Simulation summary

* CdCl2-type NiCl2 [R-3m]: DFT-r2SCAN volume per atom 20.8 Å^3/atom; vs experiment: volume = 20.31 Å³/atom (diffraction)
* BaCoPtP2 [I-4m2], on the lattice of BaCoNiP2: SevenNet-l3i5 (machine-learned potential) lowest ω_opt(Γ) (< 0 if imaginary) 59.62 1/cm
* Zn0.9Cd0.1Te [P63mc], random alloy: r2SCAN+rVV10 formation enthalpy -0.52 eV atom⁻¹
* P212121 As2O5(110) on Cmce P(010): r2SCAN+rVV10 with HSE06 band edges valence band offset (As2O5 relative to P) -3.06 eV, conduction band offset (As2O5 relative to P) 0.33 eV
* TaMoN [P4/nmm]: PBEsol+DMFT largest paramagnetic-state d-shell local moment at long times 0.000 μ_B, largest instantaneous d-shell moment m_inst 1.710 μ_B, quasiparticle mass enhancement 1.052
* Ti-Co-Pt compound Ti2Co3Pt3 [Pmmm]: DFT-r2SCAN V_zz(Ti) 0.74 ×10²¹ V/m², quadrupole asymmetry parameter for titanium 0.76, Ti quadrupolar coupling magnitude 4.45 MHz, max. NQR freq. (Ti) 0.895 MHz
* Sc2Al2Ge2C [I4/mmm]: DFT-r2SCAN shortest Al–C bond length 2.00 Å, shortest Sc–C bond length 2.24 Å, shortest Al–Ge bond length 2.80 Å
* Ti-Mo-Al compound Ti10Mo7Al47 [Pmmm]: DFT-r2SCAN bulk modulus B_0 131 GPa
* RbV2TeO8 [P-3]: DFT-r2SCAN formation enthalpy -2.04 eV atom⁻¹
* silver nickel vanadium sulfide (AgNi2VS4) [P-42m]: DFT-HSE06 calculated E_g 1.45 eV
* zirconium cobalt arsenide (Zr6CoAs2) [P-62m], (10-10) face, top layer Zr, then As: DFT-r2SCAN work function 3.78 eV
* C6H6Se4 [P21]: rVV10 calculated minimum direct energy gap 0.696 eV
* GeMo2N4 [Pnma]: DFT-r2SCAN net magnetic moment μ 0.00 Bohr magnetons per atom
* NaCl-type CoC: r2SCAN+rVV10 mass per unit volume 7.49 g/cm3, cohesive energy E_c 5.52 eV atom⁻¹, D(E_F) 0.694 per eV per atom
* PoBiBr [P3m1]: MS0 (remark: doubtful: it includes the strain energy of another functional's geometry) formation enthalpy -0.42 eV atom⁻¹
* ordered Hg0.125Cd0.875Te [F-43m], free holes: r2SCAN with spin–orbit coupling (remark: The undoped crystal's own electrons and holes change the coefficient by 10 μV/K or more up to 10¹⁸ per cm³ at 900 K, and the second set's often at heavier doping and lower temperature too. Those values hang on the gap, and on giving electrons and holes the same relaxation time. r2SCAN usually makes a gap too narrow. HSE06 gives these bands a gap of 1.00 eV) Seebeck coefficient α for a doping density of 1e+18/cm³ at 600 K 554 μV K⁻¹, Seebeck coefficient α for a doping density of 1e+19/cm³ at 600 K 361 μV K⁻¹, Seebeck coefficient α for a doping density of 1e+20/cm³ at 600 K 177 μV K⁻¹, Seebeck coefficient α for a doping density of 1e+21/cm³ at 600 K 55 μV K⁻¹
* TaVMn2Ir2Al2 [P-4m2]: DFT-r2SCAN net magnetic moment μ 0.00 Bohr magnetons per atom
* ZrSi2N4 [P21/c]: DFT-r2SCAN formation enthalpy -1.36 eV atom⁻¹
* Sr2La3Co4FeO15 [R3m]: r2SCAN+U volume magnetization μ_0M 0.45 T, P(E_F) 100 %
* strontium bismuth oxide (SrBi5O9) [P1]: r2SCAN+rVV10 linear pressure coefficient of E_g -60.4 meV/GPa, calculated band-gap deformation potential dE_g/d ln V 3.17 eV, calculated direct-gap volume deformation potential a_V 2.73 eV, log-log slope of magnetic moment versus volume 0.02, bulk modulus of elasticity 52.5 GPa
* CaCdGa3 [I-4m2]: DFT-HSE06 bulk modulus B_0 54 GPa
* yttrium carbide (YC) [Pccn]: r2SCAN+rVV10 mass per unit volume 4.93 g/cm3, energy above the convex hull of competing phases 38 meV per atom, cohesive energy E_c 6.47 eV atom⁻¹, D(E_F) 0.38 per eV per atom
* Ge2SiAs [R-3m]: Boltzmann equation in r2SCAN+D4 proportion of κ_L due to wave-like phonon tunnelling at room temperature (Boltzmann equation, r2SCAN) 0.41 %, Tr(κ_L)/3 at room temperature from DFT (r2SCAN) and the Boltzmann transport equation 32.07 W/(m K), r2SCAN+vdW average phonon linewidth-to-frequency ratio at room temperature 0.4 %, minimum over directions of the lattice thermal conductivity (LTC) at room temperature using r²SCAN with a dispersion correction 3.64 W/(m K), lattice thermal conductivity anisotropy ratio κ_max/κ_min at room temperature (BTE, r2SCAN) 12.71
* Mn5FeGe3 [P63/mcm]: DFT-r2SCAN shortest Mn–Ge bond length 2.46 Å, shortest Mn–Fe bond length 2.58 Å, first-neighbor distance r(Mn–Mn) 2.64 Å